Calculated properties

Ag1 Cu1 Se2 (P21/c, No. 14) by r²SCAN -> volume per atom 20.6 Å³ per atom
K4Zr5O12 (P-3m1) by r²SCAN -> effective hole mass parallel to the ab plane 1.6 m₀
La2 Mo1 O6 (I41/acd, No. 142), missing O atom (v_O), 16e (0.24, 0, 0.25) by HSE06 (remark: further charges may be stable) -> (2+/1+) charge transition level above the VBM 3.34 eV, (2+/1+) charge transition level below the CBM 0.66 eV
In8 Mg1 Sn2 (P4/mmm, No. 123) by r²SCAN -> 5s-projected local density of states at the Fermi level per eV per indium atom 0.13, 5p-projected local density of states at the Fermi level per eV per indium atom 0.33, 5s-projected local density of states at the Fermi level per eV per tin atom 0.093, 5p-projected local density of states at the Fermi level per eV per tin atom 0.37
Ga3 U1 (P4/mmm, No. 123) by WC (remark: not the ground state) -> N(E) within ~0.4 eV of EF 1.576 states/eV per atom, largest local spin magnetic moment μ_spin 1.517 μB [measured: Ga3 U1 (Pm-3m): ordered moment = 0.7 μB (for U)]
Ra2Cu2VF12 (P-1) by r²SCAN+U -> nearest-neighbour V–F distance 1.79 Å, nearest-neighbour Cu–F distance 1.86 Å, nearest-neighbour Ra–F distance 2.78 Å
As1 Cu1 Ge1 Te1 (R3m, No. 160) by PET-OMat-S (machine-learned potential) -> heat of formation -0.05 eV per atom
Ir2 Rh5 Zn1 (I4/mmm, No. 139) by r²SCAN -> heat of formation -0.08 eV per atom